Computed values

1. Ta2NbSb (P42/mmc), neutral Sb vacancy, 32-atom cell: vdW-DF3-opt2 density of states within about 0.4 eV of the Fermi level 0.876 states/eV per atom
2. CoAg2Ni6Cu6 (#42), at 4 GPa: GGA-PBEsol density of states within about 0.4 eV of the Fermi level 0.982 states/eV per atom, spin polarisation near the Fermi level -50.83 %, largest spin moment on one atom 1.639 μB
3. L1₂-ordered Pt3Ag, Mo_Pt center, 1 out of 24: r²SCAN-L density of states within about 0.4 eV of the Fermi level 0.795 states/eV per atom
4. Sc2PdCuAl4 (#38): HSE06 density of states within about 0.4 eV of the Fermi level 0.255 states/eV per atom
5. Ba3FeSn2O9 (#164), V_Ba^{0} center (site 1 of 2), supercell size: 30 atoms: GGA-PBEsol density of states within about 0.4 eV of the Fermi level 0.263 states/eV per atom, spin polarisation near the Fermi level -1.41 %, net spin moment of the cell 6.286 μB, largest spin moment on one atom 2.306 μB
6. Y5Pt4 (#12): r²SCAN density of states within about 0.4 eV of the Fermi level 0.679 states/eV per atom
7. La4Po3Te (Pm-3m): WC density of states within about 0.4 eV of the Fermi level 0.791 states/eV per atom
8. NiPt (#10), +1% [001] uniaxial strain: HISS density of states within about 0.4 eV of the Fermi level 0.306 states/eV per atom, spin polarisation near the Fermi level -20.11 %, largest spin moment on one atom 1.335 μB [measured: unstrained Ni0.5Pt0.5 (alloy, Fm-3m): ordered moment = 0.28 μB (for Ni, magnetic diffuse neutron scattering)]